Computed values

With r2SCAN with HSE06 band edges, we obtain for the Vac_Zn defect in zinc vanadium nitride (Zn₂VN₃) (space group Cmc2₁) (remark: further charges may be stable) a N_unpaired (q = +4) of 0.00, a N_unpaired (q = +3) of 1 and a N_unpaired (q = -2) of 0.00. With r2SCAN meta-GGA, we obtain for CuGa5O8 (space group F-43m) a mean Cu Bader volume of 12.5 Å3, a mean Ga Bader volume of 7.5 Å3 and a mean O Bader volume of 11.8 Å3. With HSE06+BSE, we obtain for Sr₂CN₂F₂ (space group P-3m1) a lowest direct exciton binding energy of 1.334 eV and a 589 nm refractive index with excitonic contributions included of 1.684. Calculations on the tetragonal SmSF(001)/cubic GaAs(100) interface, lattice match 2 with r2SCAN+rVV10 with HSE06 band edges (remark: 4f levels left out) yield a valence band offset Ev(SmSF) − Ev(GaAs) of -2.25 eV and a conduction band offset Ec(SmSF) − Ec(GaAs) of -1.51 eV. With r2SCAN+U, we obtain for ScCrV2O6 (space group P1) a n(Sc 3d) per atom summed over filled states of 1.2, a centroid of the occupied Sc 3d PDOS (E_VBM = 0) of -4.66 eV, a n(Cr 3d) per atom summed over filled states of 4.1, a centroid of the occupied Cr 3d PDOS (E_VBM = 0) of -3.03 eV, a n(V 3d) per atom summed over filled states of 3.1 and a centroid of the occupied V 3d PDOS (E_VBM = 0) of -2.35 eV. With DFT-LDA, we obtain for AlB2-type CaSi₂ (space group P6/mmm) a formation energy of -0.39 eV/atom. As measured, CaSi2 (R-3m) has a formation enthalpy of -113 kJ/mol, or -0.392 eV per atom (at 298 K, from vapour pressures by Knudsen effusion). With PBEsol+SOC, we obtain for Zr₂NaAsTe₂ (space group R-3m) a phonon energy ħω below which 50% of the resistivity ρ(77 K) arises of 9.8 meV. With PBE0, we obtain for Hf₂Rb₄B₇N₇F₁₂ (space group P-3) an Eg^PBE0 of 6.36 eV. With r2SCAN+rVV10 and r2SCAN, we obtain for BeAg₂SiTe₄ (space group I-4) (remark: signs depend on the cell's orientation) a piezoelectric coefficient d14 of 5.8 pC/N, a piezoelectric coefficient d15 of -0.2 pC/N, a piezoelectric coefficient d31 of -0.7 pC/N and a piezoelectric coefficient d36 of -2.4 pC/N. Calculations on HfNbPd (space group P4/nmm) with r2SCAN meta-GGA yield a V/N of 18.1 A^3/atom. Calculations on WSeTe on ZrSSe with r2SCAN+rVV10 (remark: unreliable, as it has next to no gap) yield a binding energy per unit area of 16.29 meV Å⁻², an interlayer distance of 3.661 Å and an interfacial dipole shift of -0.488 eV. With HSE12s, we obtain for HgCd₄S₃Se₂ (space group R3m) a calculated lowest direct bandgap of 1.339 eV.